Simulation summary

When ScIr$_{2}$In [Fm$\bar{3}$m] is calculated with HSEsol, the calculated bandgap is 0.00 eV.
When K$_{4}$CdNp$_{3}$O$_{12}$ [Im$\bar{3}$m] is calculated with HSE06 hybrid DFT, the calculated bandgap is 3.43 eV.
We ran HSE06 hybrid DFT on SrWO$_{4}$ [P2/c] (+3% strain along the [001] axis, no transverse cell relaxation) and found that its calculated bandgap is 4.64 eV.
We ran r2SCAN meta-GGA on Hf$_{3}$Nb$_{2}$Ge$_{3}$ [P6$_{3}$/mcm] and found that its calculated bandgap is 0.00 eV.
When Cu$_{4}$ZnFeGe$_{2}$S$_{8}$ [Amm2] is calculated with HSE06 hybrid DFT, the calculated bandgap is 1.87 eV.
We ran r2SCAN meta-GGA on Y$_{2}$Ag$_{2}$Ga$_{3}$ [Cmcm] and found that its calculated bandgap is 0.00 eV.
When Ir$_{2}$RhCu [Pmm2] (at the lattice parameters of Ir$_{2}$RhPt) is calculated with r2SCAN+SOC, the calculated bandgap is 0.00 eV.
We ran HSE06 hybrid DFT on Tl$_{2}$Y$_{2}$TiS$_{6}$ [C2/m] and found that its calculated bandgap is 1.47 eV.
When Sr$_{2}$Si$_{3}$GeO$_{10}$ [P$\bar{1}$] (at the lattice parameters of Ca$_{2}$Si$_{3}$GeO$_{10}$) is calculated with DD-r2SCANH, the calculated bandgap is 8.24 eV.
When Ce$_{2}$O$_{2}$Te [I4/mmm] is calculated with HSE06 hybrid DFT, the calculated bandgap is 2.46 eV. Experiment gives Ce2O2Te (I4/mmm) a band gap of 2.1 eV (powder, diffuse reflectance).
When K$_{2}$PbHgF$_{8}$ [P2/m] is calculated with HSE06 hybrid DFT, the calculated bandgap is 4.46 eV.
When CaMnSe$_{2}$O$_{8}$ [C2/m] (at the lattice parameters of CaMnS$_{2}$O$_{8}$) is calculated with HSE06 hybrid DFT, the calculated bandgap is 3.97 eV.
When SrPdP [P$\bar{6}$m2] is calculated with HISS, the calculated bandgap is 0.00 eV.
When MgAl$_{2}$Se$_{4}$ [Ima2] (C2-ordered) is calculated with B1WC, the calculated bandgap is 2.48 eV.
We ran r2SCAN meta-GGA on W$_{2}$B [I4/mcm] and found that its calculated bandgap is 0.00 eV. In experiments on it, the band gap is 0 eV (a metal, no gap).
When Tl$_{2}$USnS$_{4}$ [P2/m] is calculated with HSE06 hybrid DFT, the calculated bandgap is 1.29 eV.
We ran HSE06 hybrid DFT on CsKAuP [P2$_{1}$/m] (at 4 GPa) and found that its calculated bandgap is 1.30 eV.
When NbCoRhIn [F$\bar{4}$3m] is calculated with r2SCAN meta-GGA, the calculated bandgap is 0.00 eV.
When HfAs [P63/mmc] is calculated with r2SCAN+rVV10, the calculated bandgap is 0.00 eV.
We ran HSE06 hybrid DFT on CuMnSn$_{2}$Se$_{5}$ [Cmc2$_{1}$] and found that its calculated bandgap is 0.00 eV.
When Sn$_{2}$GeS$_{6}$ [R$\bar{3}$] is calculated with HSE06 hybrid DFT, the calculated bandgap is 2.11 eV.
We ran HSE06+D3 on In$_{3}$Se$_{2}$S [P3m1] (at 1.5 GPa) and found that its calculated bandgap is 1.33 eV.
When BaSrCaB$_{2}$O$_{6}$ [Cm] is calculated with vdW-DF-C09, the calculated bandgap is 3.96 eV.
When SiClF$_{3}$ [P2$_{1}$] is calculated with evGW0, the calculated bandgap is 11.48 eV.